Computed values

Calculations on LiCuGa2Se2S2 (space group C2) with DD-r2SCANH yield a theoretical bandgap energy of 2.3 eV.
Calculations on Ba4Sr4Bi3SbTe2 (space group C2) with r2SCAN+rVV10 yield a theoretical bandgap energy of 1.4 eV.
With HSE06 hybrid DFT, we obtain for TeO3 (space group Pnma) a theoretical bandgap energy of 2.9 eV. As measured, TeO3 (VF3-type rhombohedral (phase I, beta-TeO3), R-3c) has a band gap of 3.25 eV (powder).
Calculations on Rb2InBiI6 (space group Fm-3m) with mBJ yield a theoretical bandgap energy of 0.6 eV.
Calculations on GdOs2CP (space group Cmcm) with r2SCAN meta-GGA yield a theoretical bandgap energy of 0.0 eV.
Calculations on Cu2SiTe3 (space group Cmc2_1) with HSE06 hybrid DFT yield a theoretical bandgap energy of 0.9 eV.
Calculations on Cu2Te (space group Fm-3m) with r2SCAN+rVV10 yield a theoretical bandgap energy of 0.3 eV. As measured, Cu2Te (phase not stated) has an optical gap of 1.04 eV (approximate, optical).
With r2SCAN+rVV10, we obtain for AuTe2Br (space group Cm) a theoretical bandgap energy of 0.0 eV.
With HSE12s, we obtain for SrAg5Ga (space group I-4m2) a theoretical bandgap energy of 0.0 eV.
Calculations on K4ZnW3O12 (space group P-1) with HSE06 hybrid DFT yield a theoretical bandgap energy of 6.1 eV.
Calculations on Lu4SnN2S (space group P-6m2) (on the lattice of Sc4SnN2S) with HSE06 hybrid DFT yield a theoretical bandgap energy of 0.0 eV.
With HSE06 hybrid DFT, we obtain for Mg2InSbO6 (space group R3) a theoretical bandgap energy of 4.1 eV.
Calculations on CsCaHF2 (space group P4/mmm) with HSE06 hybrid DFT yield a theoretical bandgap energy of 5.6 eV.
With HISS, we obtain for Mn3Ga2Al (space group Cmmm) a theoretical bandgap energy of 0.0 eV.
With r2SCAN+rVV10, we obtain for CsRb2I3 (space group P-3m1) a theoretical bandgap energy of 4.4 eV.
With HSE06 hybrid DFT, we obtain for ordered Cd0.5Zn0.5S (space group R3m) a theoretical bandgap energy of 2.4 eV.
With evGW0@r2SCAN, we obtain for Ag2HfI6 (space group R-3) (on the lattice of Na2HfI6) a theoretical bandgap energy of 3.1 eV.
With HSE06 hybrid DFT, we obtain for Mn3FeO8 (space group R-3m) a theoretical bandgap energy of 2.8 eV.
Calculations on C14H4Te12 (space group P-1) with HSEsol yield a theoretical bandgap energy of 0.8 eV.
Calculations on BaCu6Ge2 (space group P4/mmm) with r2SCAN meta-GGA yield a theoretical bandgap energy of 0.0 eV.
With HSE06 hybrid DFT, we obtain for LuYO2(O2) (space group Cm) a theoretical bandgap energy of 5.8 eV.
With HSE06 hybrid DFT, we obtain for CdAlSbTe (space group Pmn2_1) a theoretical bandgap energy of 1.7 eV.
Calculations on AgIrS2 (space group R-3m) with r2SCAN meta-GGA yield a theoretical bandgap energy of 1.1 eV.
Calculations on Ge3Ga3Sb3SeS2 (space group P31m) (-2% uniaxial strain along [11-20]) with HISS yield a theoretical bandgap energy of 0.9 eV.